Computed values

## Mg3Ga2S6 (space group R3)
r²SCAN results
εs: 7.5

## breithauptite (NiSb)
PBEsol+DMFT at 600 K with a fixed double counting results
DMFT magnetic-ion character of the band-edge states (lesser of the two edge values, 0 if there is no gap or a broad band defines it): 0.00 %

## Mo2RuCu (space group Fm-3m)
r²SCAN+rVV10 results
ΔEf: 0.46 eV per atom

## YbMn2Sb2 (space group P-3m1)
r²SCAN results
remark: not the ground state
atomic volume: 26.2 Å^3/atom
observed: volume = 26.35 Å³/atom (diffraction)

## Ba2OTe (space group P4/nmm), -1% biaxial strain in the (001) plane
GAM results
E_onset (α = 10 μm⁻¹): 2.768 eV
optical reflectance for 589 nm light: 21.73 %
optical constant n at 589 nm: 2.745
k at 589 nm: 0.056
optical constant n at 193 nm: 1.208
k at 193 nm: 1.616

## Tl3NpCl6 (space group P2_1/c)
r²SCAN+U results
distance to the convex hull: 33 meV atom⁻¹
volumetric mass density: 5.30 g/cm3

## CeGdH2Br4 (space group P-6m2)
r²SCAN+rVV10 results
total magnetic moment per atom: 0.75 Bohr magnetons per atom

## Ba2Pt4CuGa3 (space group P-4m2)
r²SCAN results
imaginary dielectric function ε2 (interband only) at 0.5 eV: 73
imaginary dielectric function ε2 (interband only) at 0.75 eV: 38
imaginary dielectric function ε2 (interband only) at 1 eV: 36
imaginary dielectric function ε2 (interband only) at 1.25 eV: 22
imaginary dielectric function ε2 (interband only) at 1.5 eV: 16
imaginary dielectric function ε2 (interband only) at 2 eV: 14

## LaZn2Al (space group Cmcm)
r²SCAN results
bare intraband plasma frequency ħω_p: 3.07 eV
smallest principal Drude plasma energy ħω_p: 2.78 eV
lowest plasmon energy ħω_pl: 12.81 eV
−ε1/ε2 at 633 nm: 0.07
solar absorptance of an opaque sample: 38 %
visible light transmission (VLT) through a 10 nm film: 15 %

## Ag2TiTe3(2 0 -1) surface (space group C2/m)
r²SCAN+rVV10 results
remark: perhaps lowered by a distortion
surface formation energy: 0.29 J/m^2

## ScZr3P4 (space group P2/c)
r²SCAN results
CIELAB lightness: 66
colour parameter a*: 0.00
CIELAB b*: -4
chroma (C*ab): 4

## Be2(BO3)F (space group R-3c), (10-110) surface, ending in half a plane of F over O, from the bulk band edges
r²SCAN results
conduction band minimum below the vacuum level: 2.40 eV

## SrTiNi2 (space group P4/mmm)
r²SCAN results
Ti NQCC (absolute value): 24.6 MHz
highest nuclear quadrupole resonance frequency of titanium: 5.26 MHz
electric field gradient (EFG) Vzz at nickel nuclei: -5.13 ×10²¹ V/m²
quadrupole asymmetry parameter for nickel: 0.00
Ni NQCC (absolute value): 20.1 MHz
highest nuclear quadrupole resonance frequency of nickel: 10.0 MHz

## NbWRu6Si4 (space group I4/mmm)
WC results
remark: doubtful: it includes the strain energy of another functional's geometry
WRu3Si2–NbRu3Si2 mixing energy (P4/mmm endmembers as reference): -1.708 meV atom⁻¹

## BaSiN2(010) with a Ta3S2(010) overlayer
r²SCAN+rVV10 results
closest atomic contact across the interface: 3.38 Å
interface dipole: 3.02 eV

## Sc4Al3 (space group P6/mmm)
r²SCAN results
D(E) averaged from about 0.2 eV below to about 0.2 eV above EF: 1.080 states/eV per atom

## BaSb2F12 (space group P-1)
r²SCAN+rVV10 results
rms vibrational amplitude of barium along a single axis at T = 298 K: 0.111 Å
rms vibrational amplitude of antimony along a single axis at T = 298 K: 0.101 Å
rms vibrational amplitude of fluorine along a single axis at T = 298 K: 0.136 Å

## MnSbPoO6 (space group Cc)
r²SCAN+U shifted to the HSE06 gap results
refractive index at 589 nm for light polarized along c: 2.34
refractive index along the a axis at 589 nm: 2.39
refractive index for 589 nm light polarised parallel to the b-axis: 2.42

## Ba2GaGeN (space group P2_1/m)
r²SCAN+rVV10 results
theoretical Eg: 0.10 eV

## Ba4Fe2S4I5 (space group I4/m), at 300 K
r²SCAN+rVV10 results
a-axis lattice thermal conductivity of a single 100 nm grain: 0.68 W m⁻¹ K⁻¹
b-axis κph within one 100 nm crystallite: 0.68 W m⁻¹ K⁻¹
c-axis κph within one 100 nm crystallite: 1.1 W m⁻¹ K⁻¹

## cubic HfO2(110) with a Gd2Sn2O7(110) overlayer
r²SCAN+rVV10 results
ideal work of separation: 1.92 J/m^2
closest atomic contact across the interface: 2.03 Å
interface dipole: -0.32 eV

## Zn2P2S6 (space group C2/m), Va_P center
r²SCAN+rVV10 with HSE06 band edges results
number of singly occupied orbitals in the +1 charge state: 0.00
number of singly occupied orbitals in the 0 charge state: 1
number of singly occupied orbitals in the -1 charge state: 0.00
number of singly occupied orbitals in the -3 charge state: 0.00

## SrP2 (space group P2_1/c)
HSE06+SOC results
Seebeck coefficient α (undoped, direction of maximum σ, T = 900 K): -228 uV/K
undoped Seebeck coefficient along the third-best conducting direction at 900 K: -423 uV/K

## zincblende HgSe, -2% biaxial strain in the (110) plane
GGA-PBEsol results
frequency of the lowest Γ-point optical mode (negative values denote imaginary frequencies): 127.6 cm⁻¹

## Ca2MgCu3 (space group R-3m)
r²SCAN results
electric field gradient (EFG) Vzz at calcium nuclei: 0.36 ×10²¹ V/m²
quadrupole asymmetry parameter for calcium: 0.00
Ca NQCC (absolute value): 0.359 MHz
highest nuclear quadrupole resonance frequency of calcium: 0.077 MHz
electric field gradient (EFG) Vzz at magnesium nuclei: -0.75 ×10²¹ V/m²
quadrupole asymmetry parameter for magnesium: 0.00

## Zn3Al2Sn3As8 (space group I-43m)
a learned potential, on slabs that it relaxed and DFT didn't results
area-weighted surface energy of the Wulff shape (MLIP-relaxed slabs, no DFT relaxation): 0.87 J/m^2
relative area of the predominant {hkl} family on the equilibrium crystal shape (ECS), from MLIP-optimized slabs without DFT reoptimization: 83 %
flatness of the Wulff construction from slabs optimized with a machine-learned interatomic potential and not with DFT: 1
Wulff shape elongation (MLIP-relaxed slabs, no DFT relaxation): 1
Wulff particle sphericity Ψ (surface slabs relaxed by a machine-learning force field, not DFT): 0.96

## rhombohedral Y2Fe17N3
r²SCAN results
N(EF): 0.41 per eV per atom

## CuSnIrS4 (space group Imma)
r²SCAN results
vibrational Helmholtz free energy at 50 K: 42 meV atom⁻¹
vibrational Helmholtz free energy at 100 K: 40 meV atom⁻¹
vibrational Helmholtz free energy at 200 K: 25 meV atom⁻¹
vibrational Helmholtz free energy at 298 K: 1 meV atom⁻¹
vibrational Helmholtz free energy at 600 K: -113 meV atom⁻¹
vibrational Helmholtz free energy at 1000 K: -322 meV atom⁻¹

## B2 RhIn, -2% biaxial strain in the (001) plane
SevenNet-0 (machine-learned potential) results
atomic volume: 16.9 Å^3/atom
observed: unstrained RhIn (Pm-3m): volume = 16.32 Å³/atom (diffraction)

## Nb10Si6C (space group P-31m)
r²SCAN results
imaginary dielectric function ε2 (interband only) at 0.5 eV: 73
imaginary dielectric function ε2 (interband only) at 0.75 eV: 55
imaginary dielectric function ε2 (interband only) at 1 eV: 43
imaginary dielectric function ε2 (interband only) at 1.25 eV: 33
imaginary dielectric function ε2 (interband only) at 1.5 eV: 27
imaginary dielectric function ε2 (interband only) at 2 eV: 25

## Pd2Pt3Ag4 (space group Fmm2)
GGA-PBEsol results
K0: 186 GPa

## MoFeB (space group Pnma)
r²SCAN results
electric field gradient (EFG) Vzz at boron nuclei: -0.14 ×10²¹ V/m²
quadrupole asymmetry parameter for boron: 0.14
B NQCC (absolute value): 0.134 MHz
highest nuclear quadrupole resonance frequency of boron: 0.067 MHz